Calculated properties

Task: estimate the r2SCAN+rVV10 result for Rb2MgZnBi2 (Ibam).
Answer: EFG tensor eigenvalue V_zz for Bi -15.0 ×10²¹ V/m², Bi-site field-gradient asymmetry parameter 0.64, magnitude of the Bi quadrupole coupling constant 153 MHz and position of the highest-frequency peak in the bismuth NQR spectrum 24.6 MHz

Task: estimate the r2SCAN+rVV10 result for BiInHgTe (Cmmm).
Answer: magnetization M 0.0 μB per atom

Task: estimate the r2SCAN+rVV10 result for Sn2Ba3O7 (Cmmm).
Answer: average volume per atom 15 Å³ per atom

Task: estimate the r²SCAN result for AuScY2O (P4/mmm).
Answer: L* 78, CIE a* -8, CIELAB yellow-blue coordinate b* 8 and C* value in CIELAB color space 11

Q: What does r²SCAN give for the (121) facet of Pt2PdMg8 (Immm)?
A: The specific surface energy is 1.0 J/m^2.

Task: estimate the r2SCAN+rVV10 result for Ba6AsSe3S2 (C2/m).
Answer: energy above the convex hull 79 meV per atom, cohesive energy of the solid 4.71 eV atom⁻¹ and D_calc 4.71 g/cc

Task: estimate the HSE06 result for the (100) facet of Pd7V (I4/mmm) (7.7 Å film).
Answer: E_vac − E_F 4.9 eV

Task: estimate the r²SCAN result for the (112) surface of Fe2AlGe (I4/mmm).
Answer: specific surface energy 1.0 J/m^2

Q: What does HSE06 give for Ag3AuTe2 (I4132)?
A: The theoretical direct gap E_g^dir is 0.59 eV.
Experiment gives Ag3AuTe2 (I4132) a band gap of 0.58 eV (cubic petzite, powder, 300 K, UV-Vis-NIR diffuse reflectance).

Task: estimate the r²SCAN result for CuZr6Sb2 (P-62m).
Answer: shear modulus G 66.7 GPa, modulus of elasticity 169 GPa, transverse contraction ratio 0.26, D_calc 7.28 g/cc, modulus of hydrostatic compression 118 GPa and universal elastic anisotropy index 0.14

Task: estimate the r²SCAN result for Al2Fe9Nb (P4/mmm).
Answer: mean Bader charge on niobium atoms 0.87 e, mean Bader charge on iron atoms -0.43 e and mean Bader charge on aluminum atoms 1.48 e

Task: estimate the r²SCAN result for Ca2Pd4GeSb3 (P-4m2).
Answer: unscreened Drude plasma frequency ħω_p 4.76 eV, minimum unscreened ħω_p over polarizations 4.35 eV, ħω of the lowest plasmon 13.55 eV, LSPR quality factor −ε′/ε″ (λ = 633 nm) 0.94, solar absorptance of an opaque sample 37 % and T_vis of a 10 nm film 52 %

Task: estimate the r²SCAN result for quadruple perovskite Cr4Cu3YO12.
Answer: ΔE (1st peak − 1st inflection point) 2.3 eV

Task: estimate the r²SCAN result for CrGd4OS6 (Cc).
Answer: mean atomic spin moment of chromium including its induced spin density 4 Bohr magnetons

Q: What does HSE06 give for Cl on O's site in wadsleyite (Mg2SiO4) (Imma) (site 4e at 0 0.25 0.78)?
A: The (+1/0) charge transition level above the VBM is 6.54 eV and the donor ionization energy (+1/0) is 0.10 eV.

Q: What does PET-MAD-S 1.6 (machine-learned potential) give for AlInAsBi (Pmm2)?
A: The Voigt–Reuss–Hill shear modulus is 24.61 GPa, the VRH Young's modulus is 63.44 GPa, the ν_VRH is 0.289, the speed of sound (longitudinal, polycrystalline) is 3.752 km/s, the aggregate shear-wave velocity V_S is 2.044 km/s and the θ_D^el is 218.4 K.

Q: What does HSE06 give for BeCd3N2O (P4/mmm) (on the lattice of Ca3BeN2O)?
A: The theoretical bandgap is 0.0 eV.

Q: What does GAM give for the (10-10) facet of Fr2HCl (R-3m) (8.2 Å film)?
A: The conduction band minimum below the vacuum level is 1.3 eV.

Q: What does r2SCAN + spin-orbit coupling give for n-type carriers in wurtz-stannite CdCu2SiSe4 (remark: The undoped crystal's own electrons and holes change the coefficient by 10 μV/K or more up to 10¹⁸ per cm³ at 900 K, and the second set's often at heavier doping and lower temperature too. Those values hang on the gap, and on giving electrons and holes the same relaxation time. r2SCAN usually makes a gap too narrow. HSE06 gives these bands a gap of 1.53 eV)?
A: The Seebeck coefficient (1e+18 cm⁻³ doping, 300 K) is -228 μV K⁻¹, the Seebeck coefficient (1e+19 cm⁻³ doping, 300 K) is -81 μV K⁻¹ and the Seebeck coefficient (1e+20 cm⁻³ doping, 300 K) is -24 μV K⁻¹.

Task: estimate the r²SCAN result for Cd2K2PoO6 (C2/m).
Answer: electronic band gap at the r2SCAN level without SOC 1.46 eV

Task: estimate the r²SCAN result for Co2La8Sr (C2/m).
Answer: width of the hyperbolic frequency range 0.00 eV and mean interband ε″ (800–2500 nm) 44

Task: estimate the r2SCAN + spin-orbit coupling result for IrSnS (P2_1/c) (remark: The undoped crystal's own electrons and holes change the coefficient by 10 μV/K or more up to 10¹⁹ per cm³ at 600 K and up to 10¹⁹ at 900 K, and the second set's often at heavier doping and lower temperature too. Those values hang on the gap, and on giving electrons and holes the same relaxation time. r2SCAN usually makes a gap too narrow. HSE06 gives these bands a gap of 0.70 eV).
Answer: intrinsic S(300 K) along the σ_max axis 490 μV K⁻¹, intrinsic S(600 K) along the σ_max axis 262 μV K⁻¹, intrinsic S(900 K) along the σ_max axis 191 μV K⁻¹, 300 K undoped thermopower along the axis of second-highest σ -180 μV K⁻¹, 600 K undoped thermopower along the axis of second-highest σ -99 μV K⁻¹ and 900 K undoped thermopower along the axis of second-highest σ -79 μV K⁻¹

Q: What does r2SCAN+rVV10 give for a random alloy of Hg0.879Pb0.121Te (F-43m) (remark: The cell didn't keep the structure that is given, since its atoms moved up to 1.2 Å from their sites and it was strained by 5%, so its values are those of a distorted form; The semilocal gap was 0.21 eV narrower at other k-points than at the end members' valleys, so the gap is too wide by about that)?
A: The mean Hg–Te bond distance in the given structure is 2.87 angstrom and the mean Pb–Te bond distance in the given structure is 3.12 angstrom.

Q: What does r²SCAN give for IrV2C (R-3m)?
A: The imaginary part of the interband dielectric function at 3 eV is 17 and the imaginary part of the interband dielectric function at 5 eV is 13.